Compound; Space group; Case; Functional; Remark; Result; experiment
HfBe(001) slab; Cmcm, No. 63; HfBe termination above HfBe; DFT-r2SCAN; -; tensile surface stress τ averaged over in-plane directions 2.6 N/m; -
CuPdAg4; C2/m, No. 12; -; PET-MAD-S 1.6 (machine-learned potential); -; enthalpy of formation 0.00 eV/atom; -
Rb2PdC2; P-3m1, No. 164; -; DFT-HSE06; -; "calculated smallest direct gap 2.42 eV; calculated electronic band gap Eg with SOC included 2.34 eV"; smallest direct gap 2.77 eV (powder, diffuse reflectance), optical gap 2.77 eV (at the absorption edge's inflection point, at an unstated temperature, by diffuse reflectance, on a powder)
NiGa2; Fm-3m; -; DFT-r2SCAN; -; "nickel 3d density of states at the Fermi energy per eV per nickel atom 0.40; gallium 4s density of states at the Fermi energy per eV per gallium atom 0.049; gallium 4p density of states at the Fermi energy per eV per gallium atom 0.31"; -
A15 Mo3Sn; Pm-3n; -; DFT-PBEsol; -; density of states within about 0.4 eV of the Fermi energy 0.576 states/eV per atom; -
BaSnO3(100) covered by AuI(001); -; -; r²SCAN+rVV10; -; "interface separation energy 0.494 J/m^2; minimum interfacial distance 2.80 angstrom; dipole-induced potential shift at the interface 1.39 eV"; -
Rb2Mg3GeP4; C222, No. 21; -; r²SCAN+rVV10 shifted to the HSE06 gap; -; "static index of refraction (electronic only) 2.53; ε∞ 6.40; real part of the complex refractive index at 589 nm 2.93; birefringence Δn at long wavelengths 0.137; birefringence at 589 nm 0.146; direct absorption onset at α = 1 μm⁻¹ 2.09 eV"; -
Ca2Si5N8; P21; -; DFT-r2SCAN; -; "elastic stiffness C44 99.4 GPa; elastic stiffness C55 64.9 GPa; elastic stiffness C66 115 GPa; elastic stiffness C15 -36.4 GPa; elastic stiffness C25 2.5 GPa; elastic stiffness C35 -6.8 GPa"; -
In2TiFCl4; P4/mmm, No. 123; -; DFT (LDA); -; magnetization M 0.12 μ_B/atom; -
SrCr5S8; Cm, No. 8; -; DFT-r2SCAN; -; "nearest-neighbour bond length d(Cr–S) 2.35 angstrom; nearest-neighbour bond length d(Sr–S) 3.06 angstrom"; -
Ba2CaAu; Pmmn, No. 59; -; SG4; -; calculated bandgap energy 0.00 eV; -
Li2TlInF6; R-3; -; DFT-r2SCAN; -; energy separation between the two highest valence bands 1.48 eV; -
ordered Hf0.5Ti0.5Nb2; Amm2, No. 38; superlattice period 1 + 1; BLYP; doubtful: it includes the strain energy of another functional's geometry; enthalpy of formation 0.06 eV/atom; -
Sr2IrZn2; C2/m, No. 12; -; DFT-r2SCAN; -; "unscreened free-carrier plasma energy ħω_p 2.91 eV; smallest principal value of unscreened ħω_p 2.24 eV; lowest plasmon excitation energy 11.04 eV; plasmonic quality factor −ε1/ε2 at 633 nm 0.07; solar absorptance of an opaque sample 45 %; T_lum (film thickness 10 nm) 30 %"; -
ZnSiO3; Ibam, No. 72; -; r²SCAN shifted to the HSE06 gap; -; "index of refraction along a at a wavelength of 589 nm 1.64; refractive index nb at 589 nm 1.61; nc(589 nm) 1.68"; ZnSiO3 (amorphous): refractive index 1.65 (at 589 nm)
Sr12RhBi6; R-3, No. 148; -; r²SCAN+rVV10; -; N(EF) with SOC 0.25 per eV per atom; -